## cubic AlZnPtPd [F-43m, no. 216]
r²SCAN results
ε_1 at 633 nm: -8.9
imaginary relative permittivity (2nk) at 633 nm: 5.2

## BaPd4Sn12 [Im-3]
r²SCAN results
PDOS(E_F) of barium 5d orbitals per eV per atom of Ba: 0.34
PDOS(E_F) of palladium 4d orbitals per eV per atom of Pd: 0.096
PDOS(E_F) of tin 5s orbitals per eV per atom of Sn: 0.038
PDOS(E_F) of tin 5p orbitals per eV per atom of Sn: 0.47

## monoclinic ordered InSbSe1.5Te1.5 [C2/m, no. 12], two-dimensional (2D) nanosheet, 1L
HSE06+D3(BJ) results
remark: doubtful: it includes the strain energy of another functional's geometry
ΔH_f: -0.19 eV/atom

## PbCd2F6 [C2/m]
r²SCAN results
ΔH_f: -2.45 eV/atom

## YTaO4(11-1)/TaON(111)
r2SCAN+rVV10 results
separation work: 2.35 J m-2
shortest film–substrate distance: 1.99 angstrom
interfacial dipole: -0.424 eV

## rhombohedral ordered Zn0.2Cd0.8S0.4Se0.6 [R3m, no. 160], -1% (0001) biaxial strain
PET-OMAD-S (machine-learned potential) results
strain energy: 1.452 meV per atom
mean biaxial stress (tension positive): -0.923 GPa

## C4H8BNaO4 [C2/c]
HSE results
computed E_g^dir: 6.17 eV
computed band gap with SOC: 6.17 eV

## triclinic Rb4GeTcS6 [P1, no. 1]
r2SCAN+rVV10 results
energy offset ΔE to the next same-spin valence band: 0.22 eV

## tetragonal SnNi9Si2 [P4/mmm, no. 123]
HSE results
computed band gap: 0.00 eV

## tetragonal AmBiO2Cl2 [P4mm, no. 99]
HSE results
computed E_g^dir: 2.72 eV

## wurtzite ZnTe
WC results
computed band gap: 1.06 eV
expt.: ZnTe (P63mc): band gap 2.3 eV (nanostructure, micro-photoluminescence of single nanowires at room temperature)

## hexagonal Ni4SiB [P-6, no. 174]
r²SCAN results
atomic volume: 9.7 Å3/atom

## monoclinic Tl3AtCl2 [C2/c, no. 15]
r2SCAN+rVV10 results
electric field gradient V_zz at At: -9.00 ×10²¹ V/m²
quadrupole asymmetry parameter for astatine: 0.90
electric field gradient V_zz at Cl: 0.76 ×10²¹ V/m²
quadrupole asymmetry parameter for chlorine: 0.52
magnitude of C_Q(Cl): 1.51 MHz
frequency of the uppermost Cl NQR line: 0.787 MHz

## tetragonal GaPt4La2Sb3 [P-4m2, no. 115]
r²SCAN results
electric field gradient V_zz at La: -2.63 ×10²¹ V/m²
quadrupole asymmetry parameter for lanthanum: 0.13
magnitude of C_Q(La): 13.1 MHz
frequency of the uppermost La NQR line: 2.80 MHz
electric field gradient V_zz at Ga: -4.81 ×10²¹ V/m²
quadrupole asymmetry parameter for gallium: 0.00

## Hf2TaGe2 [P4/mbm]
DFT-LDA results
DOS within ~0.4 eV of E_F: 0.456 states/eV per atom

## monoclinic Ga2Y4O9 [P2_1/c, no. 14], Y-site vacancy, 4e site at (0.41, 0.63, 0.06), most favorable growth conditions for the defect
r2SCAN with HSE06 band edges results
remark: further charges may be stable
defect formation energy ΔH_D,q (q = +3, E_F = E_V): 3.53 eV
defect formation energy ΔH_D,q (q = +2, E_F = E_V): 4.04 eV
defect formation energy ΔH_D,q (q = +1, E_F = E_V): 4.80 eV
defect formation energy ΔH_D,q (q = 0, E_F = E_V): 6.14 eV
defect formation energy ΔH_D,q (q = -1, E_F = E_V): 7.57 eV
defect formation energy ΔH_D,q (q = -2, E_F = E_V): 8.55 eV

## monoclinic UMnNa2N4 [P2/m, no. 10]
r²SCAN results
hole effective mass along b: 0.96 mₑ
hole effective mass m_h* at 2° from [100]: 1.1 mₑ
m_h* (2° from c*): 8.7 mₑ

## orthorhombic ZnCuBa2 [Amm2, no. 38]
r²SCAN results
PDOS(E_F) of barium 5d orbitals per eV per atom of Ba: 1.00
PDOS(E_F) of copper 3d orbitals per eV per atom of Cu: 0.051
PDOS(E_F) of zinc 3d orbitals per eV per atom of Zn: 0.006

## BaGa4Se7 [Pc]
r2SCAN+rVV10 and r2SCAN results
phonon frequency ω of the mode with the highest Raman intensity: 181 cm-1
area percentage of the strongest Raman peak: 27
absolute Raman efficiency of the dominant peak: 1800 ×10⁻⁹ per cm per sr
spectrally integrated Raman efficiency (all bands): 6700 ×10⁻⁹ per cm per sr
⟨ε_∞⟩: 6.36

## MgPtSi [F-43m]
r²SCAN results
remark: without LO-TO splitting
highest optical phonon frequency at Γ: 308 cm-1

## Ca2Sn3O8 [C2/m]
r²SCAN results
second-order elastic constant C46: -4.5 GPa

## monoclinic Pd2LaBa [P2_1/m, no. 11]
r²SCAN results
computed band gap: 0.00 eV

## monoclinic Ir3CeB(001) slab [Cm, no. 8]
r²SCAN results
remark: on the Ir side of (001), next to Ce and Ir
E_FS(N2 dissociation, adjacent fragments, r²SCAN): 1.93 eV

## monoclinic Nb4Ta19CrS16 [Pm, no. 6], double counting: fixed, bands: pbesol, kelvin: 600
PBEsol+DMFT at 600 K with a fixed double counting results
magnetic-ion share of the DMFT DOS at the gap edge where that share is smaller (0 if gapless or if a wide band sets the gap): 0.00 %

## Cd(0001)/cubic C(111)
r2SCAN+rVV10 results
shortest film–substrate distance: 2.36 angstrom
interfacial dipole: -1.11 eV

## Ca4Pt [Pm-3m]
r²SCAN results
Bader volume averaged over Ca sites: 29.1 Å3
Bader volume averaged over Pt sites: 64.5 Å3

## monoclinic Sr2PH [P2_1/c, no. 14]
r²SCAN results
effective mass of holes at an angle of 14° to [10−1]: 0.51 mₑ
hole effective mass along b: 0.84 mₑ
effective mass of holes at an angle of 15° to [101]: 4.3 mₑ

## CaLa9Sn2 [P4/mmm]
r²SCAN results
density of states at the Fermi level with spin-orbit coupling: 1.18 per eV per atom

## wurtzite GaN, pair made of a Sc dopant on a Ga site and a P dopant on a N site
r²SCAN results
(+/0) charge transition level above the VBM: -0.04 eV

## triclinic MoPtO5 [P-1, no. 2]
r2SCAN+rVV10 results
ΔH_f: -1.46 eV/atom

## tetragonal MoSrO4, 600 K
r²SCAN results
phonon frequency below which 50% of the heat is carried: 65 cm-1
phonon frequency below which 90% of the heat is carried: 295 cm-1

## hexagonal NdPO4
r²SCAN results
remark: signs depend on the cell's orientation
r41^ion: 0.06 pm/V